The measured electron affinity of gold (Au) is 2.31 eV.

The electron affinity of iron (Fe) is 0.15 eV.

The electron affinity of phosphorus (P) is 0.75 eV.

The element hydrogen (H) has an electron affinity of 0.75 eV.

What is the electron affinity of zinc (Zn)? It is zero or negative, since the atom doesn't bind an extra electron.

What is the electron affinity of cadmium (Cd)? It is zero or negative, since the atom doesn't bind an extra electron.